First-principles data

| crystal | space group | system | experiment | method | remark | volume [Å³ per atom] |
|---|---|---|---|---|---|---|
| C4H6N11NaO2 | C2/c | - | volume = 10.73 Å³/atom (296 K, diffraction) | r2SCAN+rVV10 | - | 10.2 |
| Cu3AlS4 (copper aluminum sulfide) | I-42m | ε_[001] = +1.5%, uniaxial | - | PET-MAD-S 1.6 (machine-learned potential) | - | 17.9 |
| Na2HoTmSe4 (sodium holmium thulium selenide) | P2/m | - | - | r2SCAN+rVV10 | - | 24.6 |
| Cu3GaO6 (copper gallium oxide) | Ibca | - | - | r2SCAN+U | - | 9.9 |
| AuGaSTe | Cc | - | - | GGA-PBEsol | - | 24.7 |
| C49 Si2Ti | - | - | Si2Ti (Fddd): volume = 14.14 Å³/atom (diffraction) | r²SCAN | - | 14.2 |
| MgPt5P | P4/mmm | - | - | r²SCAN | - | 15.2 |
| TmAgS2 (thulium silver sulfide) | I41md | - | - | r²SCAN | - | 21.3 |
| BaCd2O3 (barium cadmium oxide) | Immm | - | - | AM05 | - | 15.5 |
| C6H9N3S | P-1 | - | volume = 9.90 Å³/atom (140 K, diffraction) | r2SCAN+rVV10 | - | 9.3 |
| ZnWO4 | P2/c | -2% uniaxial strain along [010] | unstrained ZnWO4 (P2/c): volume = 11.03 Å³/atom (diffraction) | r²SCAN | - | 10.9 |
| Pb2STe4Zn3 | R3m | - | - | HSE | - | 32.9 |
| CsErZnSe3 (cesium erbium zinc selenide) | Cmcm | - | volume = 29.45 Å³/atom (153 K, diffraction) | vdW-DF-cx | - | 28.8 |
| La2O2Sb2TiZn | P-4m2 | - | - | GGA-PBEsol | - | 20.7 |
| NiSeO3 | Pnma | - | - | HSE | not the ground state | 11.0 |
| AgNiSe2 (silver nickel selenide) | P63/mmc | - | - | r²SCAN | - | 20.7 |
| intermetallic GaAl3 | C2/m | - | - | HSE12s+SOC | - | 16.6 |
| intermetallic Hf4Ag3AuCu16 | P-43m | under an applied pressure of 4.5 GPa | - | MACE-MPA-0 (machine-learned potential) | - | 13.7 |
| CrGd2O7Sb | Imma | - | - | r2SCAN+U | - | 12.3 |
| Cs4As2O5 | Cm | - | - | r2SCAN+rVV10 | - | 24.4 |
| C4H8AgNO4S2 | P21/c | - | volume = 10.65 Å³/atom (296 K, diffraction) | r2SCAN+rVV10 | - | 10.1 |
| Ca2CuGe3 | Pmm2 | - | - | r²SCAN | - | 21.5 |
| BaNbO9Sn2Sr2 | P3m1 | - | - | MACE-MPA-0 (machine-learned potential) | - | 14.2 |
| F2MnN2 | C2/m | - | - | r2SCAN+rVV10 | - | 14.5 |